Simulation summary

PBEsol+DMFT predicts that orthorhombic Co$_{2}$Al$_{2}$GaSi (Imma) has a Sommerfeld coefficient γ of 11.748 mJ/(mol K²).

PBEsol+DMFT gives tetragonal TaMoN (P4/nmm) a Sommerfeld coefficient γ of 1.791 mJ/(mol K²).

PBEsol+DMFT predicts that the tetragonal Mo$_{4}$AlS$_{8}$(001) surface (I$\bar{4}$m2) (9.7 Å slab) has a Sommerfeld coefficient γ of 27.74 mJ/(mol K²).

PBEsol+DMFT gives tetragonal HfCr$_{2}$N (P4/nmm) (constrained to the HfV$_{2}$N lattice) a Sommerfeld coefficient γ of 10.820 mJ/(mol K²).

PBEsol+DMFT gives a sheet of V3S2 (I4/mmm) (2 layers) a Sommerfeld coefficient γ of 9.460 mJ/(mol K²).

PBEsol+DMFT gives tetragonal SmFeSi (P4/nmm) a Sommerfeld coefficient γ of 8.562 mJ/(mol K²).

PBEsol+DMFT predicts that Zr3Ti3Ir2 (R32) has a Sommerfeld coefficient γ of 26.032 mJ/(mol K²).

PBEsol+DMFT predicts that tetragonal MgRhNi$_{2}$C (P4/mmm) (constrained to the MgCoNi$_{2}$C lattice) has a Sommerfeld coefficient γ of 4.375 mJ/(mol K²).

PBEsol+DMFT gives MgNi2In4 (R-3m) a Sommerfeld coefficient γ of 8.624 mJ/(mol K²).

PBEsol+DMFT gives cubic CrFe$_{4}$Rh (F$\bar{4}$3m) (+2.25% biaxial strain in (001), no Poisson relaxation) a Sommerfeld coefficient γ of 174.90 mJ/(mol K²).

PBEsol+DMFT predicts that the (110) surface of Rh2NiSn (Fm-3m) (4.3 Å film) has a Sommerfeld coefficient γ of 31.776 mJ/(mol K²).

PBEsol+DMFT predicts that trigonal Sc$_{2}$CuGeO$_{5}$ (P3m1) has a Sommerfeld coefficient γ of 10.422 mJ/(mol K²).

Experiment gives unstrained MoB (phase not stated) a Sommerfeld coefficient of 2.32 mJ/(mol K²). PBEsol+DMFT predicts that CrB-type molybdenum monoboride (MoB) ((001)-plane biaxial strain: +0.8%) has a Sommerfeld coefficient γ of 2.428 mJ/(mol K²).

PBEsol+DMFT predicts that the tetragonal VW(001) surface (P4/nmm) (12.2 Å slab) has a Sommerfeld coefficient γ of 7.340 mJ/(mol K²).

PBEsol+DMFT gives tetragonal cobalt(II) sulfide (CoS) (P4$_{2}$/mmc) a Sommerfeld coefficient γ of 9.306 mJ/(mol K²).

Experimentally, NbGe2 (P6222) has a Sommerfeld coefficient of 7.35 mJ/(mol K²) (by heat capacity, on a single crystal). PBEsol+DMFT predicts that tetragonal niobium digermanide (NbGe2) (I4/mmm) has a Sommerfeld coefficient γ of 2.298 mJ/(mol K²).